crystal; space group; case; functional; remark; result; experiment
Rb6PtSn; Amm2, #38; -; r2SCAN; -; total spin mag. moment incl. SO coupling 0.21 μB per formula unit; -
Ni3Co2Sb(PO4)6; P1, #1; -; r²SCAN+U; -; DOS(EF) (with SOC) 0.12 per eV per atom; -
diamond cubic Si; Fd-3m, #227; complex of a substitutional Ga impurity and a substitutional B impurity; HSE06; -; "(0/-) acceptor level above the valence band 0.22 eV; (0/-) acceptor level below the conduction band 0.92 eV; (-/2-) double acceptor level above the valence band 0.40 eV; (-/2-) double acceptor level below the conduction band 0.75 eV"; -
Nb2Fe3Pt4; C2/m, #12; -; r2SCAN; -; "average Nb Bader charge 1.38 e; average Fe Bader charge 0.42 e; average Pt Bader charge -1.00 e"; -
TiMoSi2C4; P3m1, #156; neutral Si-site vacancy (site 2 of 2), calculated in a cell of 32 atoms; r²SCAN+D3(BJ)-ATM; -; electronic DOS in a window of about ±0.4 eV centered on the Fermi energy 0.241 states/eV per atom; -
Cu6NbVTe8; P-42m, #111; Mg replacing Cu, 2f site at (0.5, 0, 0.5), at the chemical potential limit giving the lowest defect formation energy; r²SCAN+rVV10 with HSE06 band edges; -; "formation energy (charge +1, Fermi level at VBM) 0.72 eV; formation energy (charge 0, Fermi level at VBM) 1.21 eV; formation energy (charge -1, Fermi level at VBM) 2.06 eV; formation energy (charge -2, Fermi level at VBM) 3.47 eV"; -
SrMgIr; Pnma, #62; -; r2SCAN; -; average interband dielectric loss factor ε″ over the 800–2500 nm band 25; -
ZnCd3O4; Pm-3m, #221; -; LDA; -; calculated Eg 0.00 eV; ZnCd3O4 (alloy, Fm-3m): optical gap 2.8 eV
SnSi2As4; P-42m, #111; -; r2SCAN; -; "mean Sn Bader volume 24.4 Å3; mean Si Bader volume 16.0 Å3; mean As Bader volume 27.7 Å3"; -
Ca(AsF6)F; P-1; -; r2SCAN; -; "11 component of the elastic stiffness tensor in Voigt notation 96.0 GPa; 12 component of the elastic stiffness tensor in Voigt notation 21.8 GPa; 13 component of the elastic stiffness tensor in Voigt notation 17.9 GPa; 22 component of the elastic stiffness tensor in Voigt notation 80.6 GPa; 23 component of the elastic stiffness tensor in Voigt notation 46.2 GPa; 33 component of the elastic stiffness tensor in Voigt notation 69.7 GPa"; -
Ag6Ga; R-3; -; r2SCAN; -; "number of electrons in occupied 4d states per Ag atom 9.9; Ag 4d-band center vs. EF (occupied states) -4.84 eV; number of electrons in occupied 4s states per Ga atom 1.4; Ga 4s-band center vs. EF (occupied states) -6.36 eV; number of electrons in occupied 4p states per Ga atom 2.5; Ga 4p-band center vs. EF (occupied states) -3.53 eV"; -
VSbO4; P21/c; at 600 K; r2SCAN; -; "cutoff frequency for 50% of the phonon heat transport in 100 nm grains 120 cm-1; cutoff frequency for 90% of the phonon heat transport in 100 nm grains 321 cm-1"; -
GaAl4N2As3; I-4m2, #119; P = 3 GPa; r2SCAN; -; "unit-cell edge length a 3.642 Å; cell parameter along the c axis 24.71 Å; calculated density 4.360 g cm⁻³; average nearest-neighbor distance 2.144 Å; minimum first-shell coordination distance d_min of As 2.349 Å; maximum distance from As to its first-shell neighbors 2.367 Å"; -
Sr3IrIn3Ge2; P-62m, #189; -; r2SCAN; -; "mean Sr Bader volume 19.2 Å3; mean Ir Bader volume 29.7 Å3; mean In Bader volume 24.7 Å3; mean Ge Bader volume 32.2 Å3"; -
Nb4Mo8IrRh3; Cm, #8; -1.5% equibiaxial strain in (001); r2SCAN; -; "maximum distance from Mo to its first-shell neighbors 3.180 Å; out-of-plane strain normal to (001) 1.018 %"; -
Ba2Cu3AgO4; C2/m, #12; -; r2SCAN; -; lowest zone-centre optic mode frequency (negative when imaginary) 26.90 cm-1; -
In4SiGe3O14; R-3m, #166; -; r²SCAN+D3(BJ)-ATM; -; electron effective mass m* 0.25 m_e; -
Mn2As; P4/nmm, #129; +2% uniaxial strain parallel to [100]; r2SCAN; -; lowest zone-centre optic mode frequency (negative when imaginary) 90.88 cm-1; -
VF4; I4/mmm, #139; -; r²SCAN+U+rVV10; -; largest magnetic moment from the spin density integrated over an atomic sphere 0.76 Bohr magnetons; -
AgCuZnSiSe4; I-4, #82; +1% equibiaxial strain in (100); HSE06; without LO-TO splitting; highest-frequency Γ mode without LO–TO splitting 414 cm-1; -
hexagonal Cu3As; P63cm, #185; -; r2SCAN; -; volume per atom 13.3 Å^3/atom; Cu3As (P-3c1): volume 13.48 Å³/atom (diffraction)
C11H18EuI2N4O3; P-1, #2; -; r²SCAN+rVV10; -; "distance to the convex hull 198 meV atom⁻¹; E_coh per atom 4.48 eV per atom; calculated density 2.48 g cm⁻³; formation energy E_f calculated with spin–orbit coupling (SOC) -0.376 eV per atom"; -
WAl2; P6422, #181; P = 6 GPa; PBEsol; -; electronic DOS in a window of about ±0.2 eV centered on the Fermi energy 0.713 states/eV per atom; -
Y3Pd2; R-3; -; r²SCAN+rVV10; -; "calculated density 6.58 g cm⁻³; energy above the lowest-energy combination of other phases 13 meV atom⁻¹; E_coh per atom 5.10 eV per atom; electronic density of states at the Fermi level N(EF) 1.02 per eV per atom"; -
BaLaCuSe3; Pnma, #62; at 300 kelvin; r²SCAN+rVV10; -; "frequency below which phonons contribute 50% of κL 39 cm-1; frequency below which phonons contribute 90% of κL 107 cm-1"; -
C28H22N4O2; P-1, #2; -; r²SCAN+rVV10; -; "44 component of the elastic stiffness tensor in Voigt notation 6.0 GPa; 55 component of the elastic stiffness tensor in Voigt notation 4.7 GPa; 66 component of the elastic stiffness tensor in Voigt notation 10.7 GPa; 14 component of the elastic stiffness tensor in Voigt notation 1.9 GPa; 15 component of the elastic stiffness tensor in Voigt notation 1.9 GPa; 16 component of the elastic stiffness tensor in Voigt notation 2.5 GPa"; -
ScTi5N4 (100) surface; C2/m, #12; ScTiN2-terminated, with Ti beneath; r2SCAN; -; electron work function 2.56 eV; -
Cr2SnGe3; Amm2, #38; -; optB88-vdW; -; volume per atom 15.7 Å^3/atom; -
Sc3RuPt2Ga3; P-62m, #189; -; PBEsol with spin–orbit coupling; -; "Tc (μ* = 0.10) 1.9 K; Tc (μ* = 0.16) 0.59 K"; -
orthorhombic Pt2Ge3(001) grown on rhombohedral LaCuO2(01-12); -; -; r²SCAN+rVV10; this method failed a lab check: work of separation; separation work 1.01 J/m²; -
HfCuNi3Zn; R3m, #160; -; r2SCAN; -; "calculated density 10.55 g cm⁻³; average nearest-neighbor distance 2.487 Å; unit-cell edge length a 4.789 Å; cell parameter along the c axis 11.50 Å; average distance from the Ni site to its 6 nearest neighbors 2.384 Å"; -
La2NiGa7; P4mm, #99; -; r2SCAN; -; "real permittivity ε′ at 633 nm -2.3; imaginary permittivity ε″ at 633 nm 26"; -